DFT results

We ran r2SCAN+rVV10 on monoclinic MnSb$_{2}$S$_{4}$ in #12 and found that its net magnetic moment μ is 0.00 Bohr magnetons per atom. We ran DFT-r2SCAN on LaWB$_{4}$ in #65 and found that its net magnetic moment μ is 0.00 Bohr magnetons per atom. When cubic K$_{2}$MnF$_{6}$ is calculated with r2SCAN+U, the net magnetic moment μ is 0.00 Bohr magnetons per atom. We ran AM05 on V$_{2}$Mn$_{3}$Al in #123 (remark: doubtful) and found that its net magnetic moment μ is 0.42 Bohr magnetons per atom. We ran DFT-r2SCAN on Ni$_{3}$Pd$_{2}$Pt$_{3}$ in #12 and found that its net magnetic moment μ is 0.55 Bohr magnetons per atom. When EuF$_{2}$ in #225 is calculated with DFT (LDA), the net magnetic moment μ is 2.33 Bohr magnetons per atom. We ran DFT-r2SCAN on Hf$_{3}$IrCu$_{2}$ in #164 and found that its net magnetic moment μ is 0.00 Bohr magnetons per atom. We ran DFT-r2SCAN on Au2GaAlO4 in P-3m1 and found that its net magnetic moment μ is 0.00 Bohr magnetons per atom. When NaYbNiWO$_{6}$ in #4 is calculated with r2SCAN+U, the net magnetic moment μ is 0.00 Bohr magnetons per atom. When MnSc2S4 in Fd-3m is calculated with DFT-r2SCAN, the net magnetic moment μ is 0.00 Bohr magnetons per atom. We ran DFT-HSE06 on V$_{2}$GeO$_{6}$ in #12 (FM ordering) and found that its net magnetic moment μ is 0.22 Bohr magnetons per atom. We ran DFT-r2SCAN on PdPtGe in #129 and found that its net magnetic moment μ is 0.00 Bohr magnetons per atom. When BaErCuSe$_{3}$ in #63 is calculated with DFT-HSE06 (remark: 4f moments left out), the net magnetic moment μ is 0.00 Bohr magnetons per atom. We ran r2SCAN+rVV10 on CaIn2UTe4 in P2/m and found that its net magnetic moment μ is 0.28 Bohr magnetons per atom. We ran r2SCAN+U on CsFeF$_{3}$ in #15 and found that its net magnetic moment μ is 0.27 Bohr magnetons per atom. Experimentally, CsFeF3 (6H hexagonal perovskite, P63/mmc) has a saturation moment per atom of 0.262 μB (4.2 K). We ran PBEsol+SOC on GdZnAsO(100) in #129 (slab thickness = 5.9 Å) and found that its net magnetic moment μ is 1.74 Bohr magnetons per atom. We ran r2SCAN+rVV10 on KTaSe$_{3}$ in #194 and found that its net magnetic moment μ is 0.00 Bohr magnetons per atom. When CoNi$_{2}$Pt$_{6}$ in #69 is calculated with DFT-r2SCAN, the net magnetic moment μ is 0.69 Bohr magnetons per atom. We ran DFT-HSE06 on MnTe$_{2}$ in #166 and found that its net magnetic moment μ is 1.06 Bohr magnetons per atom. We ran DFT-r2SCAN on K$_{6}$NaF$_{8}$ in #162 and found that its net magnetic moment μ is 0.07 Bohr magnetons per atom. We ran DFT-r2SCAN on U$_{3}$Si$_{2}$C$_{2}$ in #139 and found that its net magnetic moment μ is 0.21 Bohr magnetons per atom. When Mg4HfAu5 in P4/mmm is calculated with DFT-r2SCAN, the net magnetic moment μ is 0.05 Bohr magnetons per atom. When cubic perovskite BaRuO$_{3}$ is calculated with DFT-r2SCAN, the net magnetic moment μ is 0.44 Bohr magnetons per atom. When it is measured, the saturation moment per atom is 0.16 μB (3C cubic perovskite). When pyrite-type RhSe$_{2}$ is calculated with DFT-HSE06, the net magnetic moment μ is 0.33 Bohr magnetons per atom. When CaMgSi in #62 is calculated with r2SCAN+rVV10, the net magnetic moment μ is 0.00 Bohr magnetons per atom. We ran B3LYP on CaCuP$_{2}$O$_{7}$ in #14 (remark: in its own antiferromagnetic order) and found that its net magnetic moment μ is 0.00 Bohr magnetons per atom. We ran r2SCAN+SOC on MnPd$_{2}$In in #225 (+0.75% biaxial strain parallel to (001)) and found that its net magnetic moment μ is 1.12 Bohr magnetons per atom. We ran DFT-r2SCAN on Mo2Co3Ir3 in P-6m2 and found that its net magnetic moment μ is 0.46 Bohr magnetons per atom. We ran DFT-r2SCAN on Mn$_{2}$FeRh$_{3}$ in #123 and found that its net magnetic moment μ is 2.21 Bohr magnetons per atom. We ran r2SCAN+rVV10 on seligmannite PbCuAsS$_{3}$ and found that its net magnetic moment μ is 0.00 Bohr magnetons per atom. When Na$_{2}$PbMnP$_{2}$O$_{8}$ in #164 is calculated with DFT-r2SCAN, the net magnetic moment μ is 0.36 Bohr magnetons per atom. We ran DFT-r2SCAN on Nb$_{4}$Mn$_{6}$ZnGa in #164 and found that its net magnetic moment μ is 0.00 Bohr magnetons per atom.